Simulation summary

With DFT (PBE), we obtain for a Hg$_\text{Ti}$ center in a sheet of TiCl$_3$ (titanium(III) chloride) (1 in 8) an ionization energy of 5.41 eV.

With LAK, we obtain for the (11-20) surface of Al2NP (P3m1) (8.7 Å film) a surface ionization energy of 5.37 eV.

Calculations on the (110) face of cubic zinc(II) selenide (11.8 Å film) with DFT-LDA yield a surface ionization energy of 5.79 eV. Experimentally, it has a surface ionisation energy of 6.82 eV ((110) face, photothreshold).

Calculations on the (010) face of monoclinic BaSnS$_2$ (P2$_1$/c, no. 14) (12.0 Å film) with DFT (PBEsol) yield a surface ionization energy of 3.78 eV.

With DFT (PBEsol), we obtain for a 2D sheet of Tl$_2$O (thallous oxide) (two layers, parallel, Tl over Tl) an ionization energy of 4.65 eV.

Calculations on the (001) surface of Ba3BiBO3 (P-421m) with r2SCAN+rVV10 yield a surface ionization energy of 3.35 eV.

Calculations on the (010) face of ordered Hf$_{0.5}$Zr$_{0.5}$O$_2$ (Cmmm, no. 65) (10.4 Å film) with WC yield a surface ionization energy of 6.81 eV.

With revPBE+D3(BJ), we obtain for a 2D sheet of γ-gallium(II) selenide (4 layers) (remark: doubtful) a surface ionization energy of 5.14 eV. In the lab, GaSe (P-6m2) shows a surface ionisation energy of 5.4 eV (ultraviolet photoemission in ultrahigh vacuum).